Calculations on holes in triclinic CaAgP3O9 (P-1) with HSE06+SOC (remark: The holes are so heavy that they may hop rather than move in bands, which the calculation assumes) yield a Seebeck coefficient at 900 K (doping 1e+18 per cm³) of 770 μV/K, a Seebeck coefficient at 900 K (doping 1e+19 per cm³) of 572 μV/K, a Seebeck coefficient at 900 K (doping 1e+20 per cm³) of 373 μV/K and a Seebeck coefficient at 900 K (doping 1e+21 per cm³) of 170 μV/K.
Calculations on monoclinic BaCoPaO5 (C2/c) with DFT-HSE06 yield a sizes of the largest moments within atomic spheres (Co) of 2.94 μB and a sizes of the largest moments within atomic spheres (O) of 0.18 μB.
Experiment gives Mg10Si3O14(OH)4 (superhydrous B, Pnnm) a shear modulus of 96.99 GPa (Hill average of single-crystal elastic constants) and a Poisson's ratio of 0.24 (Hill average of single-crystal elastic constants). With HSE06+D3, we obtain for Mg10Si3O14(OH)4 (Pnn2) an isotropic shear modulus of 105 GPa, an isotropic Young's modulus of 259 GPa, an isotropic Poisson's ratio of 0.232, an elastic constant C11 of 299 GPa, an elastic constant C12 of 76.1 GPa and an elastic constant C13 of 100 GPa.
Calculations on SrLa5In4 (P4/mmm) with DFT-r2SCAN yield a shear modulus of 16.8 GPa, a Young's modulus of 43.5 GPa, a Poisson ratio of 0.30, a density of 5.94 g/cm³, a hydrostatic bulk modulus of 35.3 GPa and a universal anisotropy index of 2.0.
Calculations on KRhS2 (P-3m1) with DFT-PBEsol yield a volume of 19.7 Å³ per atom.
With DFT-r2SCAN, we obtain for the monoclinic Y2Rh2In3(001) surface (C2/m) (In termination above In and, on the other side, Y termination above Rh) a mean surface energy of 1.22 J/m² and a mean tensile surface stress averaged over directions of 0.8 N/m.
As measured, TaB2 (P6/mmm) has a bulk modulus of 336.3 GPa (AlB2-type hexagonal, powder, equation of state from high-pressure X-ray diffraction). Calculations on AlB2-type tantalum diboride (P6/mmm) with SevenNet-0 (machine-learned potential) yield a bulk modulus of 306 GPa.
Calculations on rhombohedral Zn2MnF6 (R3) with r²SCAN+U yield a mean electron mass of 0.50 electron masses.
Experiment gives TiAl2 (Cmmm) a volume of 16.09 Å³/atom (diffraction). Calculations on orthorhombic TiAl2 (Cmmm) with DFT-PBEsol yield a volume of 15.6 Å³ per atom.
As measured, Na2Se (Fm-3m) has a formation enthalpy of -1.18 eV/atom (298 K, thermochemical tables). Calculations on antifluorite sodium selenide with optB88-vdW yield an energy of formation of -1.16 eV per atom.
Calculations on interstitial Co in monoclinic As2Se3 (P21/c) (in the growth that favours it most) with r²SCAN+rVV10 with HSE06 band edges yield a formation energy with Fermi level in mid gap of 1.41 eV.
With DFT-r2SCAN, we obtain for trigonal yttrium oxytelluride (P-3m1) a density of 5.89 g/cm³ and a cohesive energy of 6.41 eV/atom.
With HSE06+SOC, we obtain for monoclinic Cd2Sn2Sb3As (C2) a undoped Seebeck coefficient (best conducting, 300 K) of -84 μV/K, a undoped Seebeck coefficient (best conducting, 600 K) of -68 μV/K, a undoped Seebeck coefficient (best conducting, 900 K) of -61 μV/K, a undoped Seebeck coefficient (second, 300 K) of -97 μV/K, a undoped Seebeck coefficient (second, 600 K) of -75 μV/K and a undoped Seebeck coefficient (second, 900 K) of -73 μV/K.
With DFT-r2SCAN, we obtain for Ti2Ir2Cu2GaAl (P-4m2) a states at the Fermi level per eV per atom of its element (Ti 3d) of 1.51, a states at the Fermi level per eV per atom of its element (Ir 5d) of 0.59, a states at the Fermi level per eV per atom of its element (Cu 3d) of 0.37, a states at the Fermi level per eV per atom of its element (Ga 4s) of 0.041, a states at the Fermi level per eV per atom of its element (Ga 4p) of 0.55 and a states at the Fermi level per eV per atom of its element (Al 3p) of 0.56.
With PBE0, we obtain for the Hf_Si-C_Si complex in beta-silicon nitride a binding energy (positive if they attract) (C_Si(+1) + Hf_Si(0) → C_Si–Hf_Si(+1)) of 1.05 eV, a binding energy (positive if they attract) (C_Si(0) + Hf_Si(0) → C_Si–Hf_Si(0)) of 0.78 eV, a binding energy (positive if they attract) (C_Si(-1) + Hf_Si(0) → C_Si–Hf_Si(-1)) of 1.59 eV, a binding energy (positive if they attract) (C_Si(-2) + Hf_Si(0) → C_Si–Hf_Si(-2)) of 1.89 eV and a binding energy (positive if they attract) (C_Si(-2) + Hf_Si(-1) → C_Si–Hf_Si(-3)) of 1.94 eV.
With DFT-r2SCAN, we obtain for the tetragonal Li4BeSe3(100) surface (I41/a) a surface energy of 0.30 J/m².